rock-salt CaO: theory against experiment

Cohesive energy: calculated: AFQMC on cohesion (with the RPA's size correction) 5.52 eV/atom; RPA, on the r²SCAN structure 5.24 eV/atom; r²SCAN 5.68 eV/atom; r²SCAN+rVV10 5.81 eV/atom; AFQMC, on the r²SCAN structure 5.53 eV/atom; diffusion Monte Carlo on cohesion (with LDA's fixed nodes) 5.51 eV/atom; diffusion Monte Carlo, on the r²SCAN structure 5.53 eV/atom; AFQMC 5.516 eV/atom; the RPA on formation and cohesion (on r²SCAN's orbitals) 5.24 eV/atom | expt.: 1062.5 kJ/mol, or 5.506 eV per atom (298 K, standard enthalpy of atomisation); 1062 kJ/mol, or 5.503 eV per atom (standard enthalpy of atomisation); 5.5 eV per atom (from formation heats)
C44: calculated: revTPSS 76.1 GPa; MACE-MPA-0 (machine-learned potential) 78.37 GPa; r²SCAN 78.56 GPa; HSE 81 GPa; HSEsol 82.3 GPa; MS2 79.3 GPa; r²SCAN0 83 GPa; GGA-PBEsol 76.74 GPa; PBE+D3 75.22 GPa; PBE0 81 GPa; GGA-PBE 75.7 GPa; LDA 79.79 GPa; RPBE 73.6 GPa; optB86b-vdW 76.4 GPa | expt.: 83 GPa; 81 GPa (NaCl type, single crystal, 298 K); 80.03 GPa (single crystal, 300 K, resonant ultrasound spectroscopy); 80.6 GPa (cubic)
Entropy at 300 K: calculated: LDA 38.36 J/(K mol CaO); GGA-PBEsol 40.18 J/(K mol CaO); GGA-PBE 41.88 J/(K mol CaO); PET-OMAD-S (machine-learned potential) 41.26 J/(K mol CaO); r²SCAN 39.08 J/(K mol CaO) | expt.: 39.75 J/(mol K) (standard entropy); 38 J/(mol K) (standard entropy, 298 K); 40 J/(mol K) (standard entropy, cubic); 9.5 cal/(mol K) (standard entropy, cubic)
Young's modulus: calculated: PBE0 196 GPa; GGA-PBEsol 195.4 GPa; HSE 195.8 GPa; optPBE-vdW 185.4 GPa; revPBE+D3 192 GPa; r²SCAN 200 GPa; r²SCAN+D3 206 GPa; optB88-vdW 195 GPa; rVV10 191 GPa; r²SCAN0 208 GPa; r²SCAN+D4 203 GPa; GGA-PBE 180.7 GPa; BEEF-vdW 177 GPa; LDA 213.1 GPa | expt.: 181 GPa (polycrystal, 273 K); 200 GPa (ceramic)
Poisson's ratio: calculated: GGA-PBE 0.215; LDA 0.225; rigid-ion Morse (force field) 0.268; LAK 0.214; HSE 0.215; HSEsol 0.218; rSCAN 0.219; revPBE+D3 0.21; PBE0 0.215; r²SCAN 0.216; MS2 0.212; rVV10 0.216; GGA-PBEsol 0.219; optB86b-vdW 0.214 | expt.: 0.21 (polycrystal, 298 K)
Heat capacity at 300 K: calculated: PET-OMAD-S (machine-learned potential) 43.1 J/(K mol CaO); r²SCAN 42.42 J/(K mol CaO); GGA-PBE 43.46 J/(K mol CaO); r²SCAN, quasi-harmonic to first order, at constant pressure, with the electrons' part, if any 42.8 J/(K mol CaO); LDA 42.2 J/(K mol CaO); first-order quasi-harmonic phonons in HSE06 (with r²SCAN's k-mesh correction) 42.8 J/(K mol CaO); GGA-PBEsol 42.88 J/(K mol CaO) | expt.: 42.8 J/(mol K) (heat capacity)
Static dielectric constant: calculated: PBEsol+D3(BJ) 14.66; PBEsol+D4 15.31; HSE 14.1; PBE0 13.9; LDA 14.87; GGA-PBE 16.3; GGA-PBEsol 15.59; r²SCAN+D3 13.5; AM05 16.74; HSE06+D3 12.7; BLYP 17.2; r²SCAN+rVV10 13.6; r²SCAN 14.01; revPBE 18 | expt.: 11.1 (infrared dielectric response); 11.8 (ceramic, at 1 MHz); 11.6
Shear modulus: calculated: r²SCANh 83.5 GPa; GGA-PBEsol 80.17 GPa; PBE0 80.8 GPa; PET-MAD-S 1.6 (machine-learned potential) 77.94 GPa; r²SCAN 82 GPa; MACE-MPA-0 (machine-learned potential) 75.61 GPa; LDA 87.05 GPa; BEEF-vdW 73.2 GPa; MS2 81.1 GPa; SCAN 83 GPa; HSEsol 85.1 GPa; r²SCAN+D4 83.3 GPa; HSE 80.4 GPa; GGA-PBE 74.35 GPa | expt.: 81 GPa
Direct gap: calculated: GW (G0W0@r²SCAN) 6.90 eV; vdW-DF-cx 4.01 eV; GGA-PBE 4.03 eV; LDA 3.84 eV; QSGW 7.90 eV; r²SCAN 4.58 eV; HSE 5.73 eV; mBJ 5.57 eV; vdW-DF2 4.10 eV; GW (G0W0@LDA) 6.56 eV; PBE0 6.48 eV; HSE06 with spin-orbit coupling, on the r²SCAN structure 5.71 eV; LC-ωPBE, on the r²SCAN structure 11.34 eV; GW (G0W0@HSE06) 7.12 eV | expt.: 7.08 eV (smallest direct gap, assigned to Γ though others put the least direct gap at X, at an unstated temperature); 6.88 eV (smallest direct gap, NaCl structure, 2 K, at X)
Melting point: calculated: r²SCAN 2953 K | expt.: 2898 °C, or 3171 K (cubic)